DFT results

α-SrSiO3 (space group C2/c), +3.6% biaxial strain in the (001) plane by evGW@r²SCAN => theoretical energy gap 7.66 eV
tantalum dioxide (space group R-3m, #166) by HSE06+D3(BJ) => theoretical energy gap 0.00 eV [experiment: TaO2 (P42/mnm): band gap = 0.3 eV (film, spectroscopic ellipsometry)]
SrS4O13 (space group C2/c, #15) by r2SCAN => theoretical energy gap 5.73 eV
yttrium copper sulfide Y5CuS4 (space group I4/m, #87) by HSE06 => theoretical energy gap 0.00 eV
calcium rhodium iridium antimonide Ca2Rh3IrSb4 (space group P-4m2, #115) by HSE06 => theoretical energy gap 0.00 eV
ThVO4Br (space group C2/m, #12) by DD-r²SCANH with spin-orbit coupling => theoretical energy gap 3.66 eV
Rb2MgBr4 (space group P21/m) by r²SCAN+rVV10 => theoretical energy gap 4.73 eV
GeAs2 (space group Pbam) by HSE06 => theoretical energy gap 1.46 eV [experiment: band gap = 1.06 eV]